Simulation summary

We ran r2SCAN + SOC on Cr4SnTe8 (R-3m) and found that its spin magnetisation is 0.34 T. We ran r2SCAN+U on K₂CoWO₂(PO₄)₂ (P4₁2₁2, no. 92) and found that its n(P 3p) per atom summed over filled states is 1.0, its occupied P 3p band center relative to the valence band maximum is -5.65 eV, its n(O 2p) per atom summed over filled states is 5.0 and its occupied O 2p band center relative to the valence band maximum is -3.42 eV. When Mg₂GeO₄ (Fddd, no. 70) is calculated with DFT (r2SCAN) (remark: has imaginary modes), the ion-clamped dielectric constant is 3.08, the real part of the refractive index is 1.75, the linear birefringence is 0.076, the reflectance in the transparent region below the gap is 0.075, the electronic polarisability is 7.59 Å³ per formula unit and the highest polar longitudinal optical phonon frequency is 834 cm⁻¹. In the lab, Mg2GeO4 (Fd-3m) shows a refractive index of 1.769 (powder, at 589 nm, grain immersion in white light). We ran hybrid DFT (HSE06) on Fr2CuAgO4 (Amm2) (+3% uniaxial strain along [100], other dimensions held) and found that its computed band gap is 2.73 eV. We ran DD-RSH-CAM on As on the N site in wurtzite AlN (remark: further charges may be stable) and found that its emission FWHM at 300 K for electron capture in charge state +1 is 0.59 eV. When ScHfZnGa (P4mm, no. 99) is calculated with DFT (r2SCAN), the n(Ga 4s) per atom summed over filled states is 1.2, the mean energy of the filled gallium 4s states measured from the Fermi level is -7.04 eV, the n(Ga 4p) per atom summed over filled states is 2.5 and the mean energy of the filled gallium 4p states measured from the Fermi level is -2.98 eV. When 2H-Ag is calculated with DFT (r2SCAN), the vibrational contribution to the free energy at 50 K is 19 meV per atom, the vibrational contribution to the free energy at 100 K is 12 meV per atom, the vibrational contribution to the free energy at 200 K is -16 meV per atom, the vibrational contribution to the free energy at 298 K is -56 meV per atom, the vibrational contribution to the free energy at 600 K is -222 meV per atom and the vibrational contribution to the free energy at 1000 K is -502 meV per atom. We ran r2SCAN+rVV10 on CaGaAlSe₄ (P4/nbm, no. 125) and found that its shear modulus G is 23 GPa and its Young's modulus (Y) is 58 GPa.